Q: What does r²SCAN give for V2CrFe (Fm-3m)?
A: The V 3d electron count per atom (filled states) is 3.9, the vanadium 3d band centre (filled states only, Fermi level at zero) is -2.06 eV, the Cr 3d electron count per atom (filled states) is 5.3, the chromium 3d band centre (filled states only, Fermi level at zero) is -1.94 eV, the Fe 3d electron count per atom (filled states) is 6.7 and the iron 3d band centre (filled states only, Fermi level at zero) is -2.94 eV.

Task: estimate the HSE result for Sn7H (P-3m1) (remark: without spin-orbit coupling).
Answer: computed electronic band gap 0.05 eV

Q: What does r2SCAN+rVV10 give for ZnCr2Te4 (Fd-3m)?
A: The per-axis rms displacement of Zn atoms from equilibrium at 298 K is 0.105 angstrom, the per-axis rms displacement of Cr atoms from equilibrium at 298 K is 0.088 angstrom and the per-axis rms displacement of Te atoms from equilibrium at 298 K is 0.090 angstrom.

Task: estimate the r²SCAN result for CaFe2O4-type CdRh2O4.
Answer: magnetization M 0.00 Bohr magnetons per atom

Task: estimate the HSE result for Ca2InVO6 (P21/c).
Answer: high-frequency relative permittivity 5.00, refractive index 2.24, refractive index anisotropy (Δn) 0.032, sub-bandgap reflectance 0.146 and α_e 16.0 Å³ per formula unit

Q: What does r²SCAN give for Ga4AlN2As3 (R3m) (pressurized to 10 GPa)?
A: The volume is 16.2 Å^3/atom.

Q: What does r²SCAN give for Sc3HfZn8 (P3m1)?
A: The plasma energy is 3.11 eV, the RMS Fermi velocity is 3.19 ×10⁵ m/s, the ρλ is 18.0 ×10⁻¹⁶ Ω m², the ħω_p,min is 2.89 eV, the maximum Drude plasma frequency is 3.21 eV and the best-axis ρλ is 17.7 ×10⁻¹⁶ Ω m².

Q: What does r²SCAN give for thiospinel MgCr2S4?
A: The volume is 18.8 Å^3/atom.

Q: What does r2SCAN+rVV10 give for (Ta2O5)0.65(La2O3)0.35 glass (remark: a learned potential made the glass; this method failed its lab check; its conductivities tend to be low)?
A: The κ at 300 K in the Allen-Feldman model is 0.636 W/m-K and the thermal diffusivity a (T = 300 K) is 0.294 mm²/s.

Task: estimate the r²SCAN result for Al5P2As2Bi (R3m) ((0001) in-plane biaxial strain of -1%).
Answer: perpendicular strain ε_⊥ along the (0001) normal 0.512 %

Task: estimate the GGA-PBEsol result for Y3Ni2Au (P4/mmm).
Answer: density of states N(E) averaged over approximately E_F ± 0.2 eV 0.733 states/eV per atom

Q: What does r2SCAN+rVV10 give for NaLi2ScBr6 (C2)?
A: The absolute value of eQV_zz/h at the scandium nucleus is 1.71 MHz and the highest-frequency Sc NQR line is 0.364 MHz.

Task: estimate the r²SCAN result for KNaO (P4/nmm).
Answer: EFG V_zz (K) -0.76 ×10²¹ V/m², electric field gradient asymmetry η at the potassium nucleus 0.00, absolute value of eQV_zz/h at the potassium nucleus 1.11 MHz, highest-frequency K NQR line 0.557 MHz, EFG V_zz (Na) 0.37 ×10²¹ V/m² and electric field gradient asymmetry η at the sodium nucleus 0.00

Task: estimate the r2SCAN with HSE06 band edges result for chalcopyrite CuGaS2 (I-42d).
Answer: p-type pinning energy E_pin(p) − E_VBM -0.31 eV and depth of the n-type pinning level below E_C 0.72 eV

Task: estimate the HSE result for Ba3Zr2MoO9 (C2/m).
Answer: magnitude of the largest Mo magnetic moment within atomic spheres 1.05 μB

Task: estimate the r2SCAN with spin–orbit coupling result for conduction electrons in Ba2ScO3F (I4mm).
Answer: Seebeck coefficient S at T = 900 K and doping concentration 1e+18 cm⁻³ -566 μV K⁻¹, Seebeck coefficient S at T = 900 K and doping concentration 1e+19 cm⁻³ -369 μV K⁻¹, Seebeck coefficient S at T = 900 K and doping concentration 1e+20 cm⁻³ -183 μV K⁻¹ and Seebeck coefficient S at T = 900 K and doping concentration 1e+21 cm⁻³ -81 μV K⁻¹

Q: What does r²SCAN give for Sr5Pd2 (C2/c)?
A: The g(E_F) is 0.55 per eV per atom.

Task: estimate the r²SCAN result for IrPdP (P4/nmm) (remark: metallic, and in good metals electrons carry most of the heat).
Answer: Pugh ratio (K/G) 2.95, longitudinal speed of sound 4.69 km s⁻¹, transverse acoustic velocity 2.26 km s⁻¹, Debye sound velocity v_D 2.55 km s⁻¹, Debye temperature θ_D 308 K and minimum lattice thermal conductivity 0.85 W/m-K

Q: What does r2SCAN+rVV10 give for Fe on the Ga site (site 2 of 3) in In3Ga3AlAs7 (Cm) (sublattice concentration 1/9)?
A: The substitution energy is 1.58 eV.

Q: What does r2SCAN shifted to the HSE06 gap give for LiAg2PbF8 (P1)?
A: The computed offset of the absorption onset above the band gap is 0.01 eV, the photon energy hν at the 10 per micron onset of direct absorption is 1.30 eV, the direct contribution to the absorption coefficient at 589 nm is 0.94 per μm and the theoretical maximum power conversion efficiency of a 0.5 μm thick solar cell from direct absorption is 30.9 %.

Q: What does r²SCAN give for the (10-10) surface of MnPdGe (P-62m) (Mn termination above Ge)?
A: The local moment on the manganese atoms nearest the surface is 4.01 μB.

Q: What does PET-OMat-S (machine-learned potential) give for TaVIr2O8 (Immm) ((001) in-plane biaxial strain of -0.5%)?
A: The softest optical mode frequency at q = 0 (negative if unstable) is 109.6 cm⁻¹.

Q: What does r²SCAN give for the (11-20) surface of Rb3H6TeO6Cl3 (R-3c) (Cl termination above 2 Rb)?
A: The surface energy per unit area is 0.22 J/m2.

Q: What does HSE give for AgGaSe2 (R-3m)?
A: The computed electronic band gap is 0.84 eV.
In the lab, AgGaSe2 (I-42d) shows a band gap of 1.8 eV (powder, optical band gap).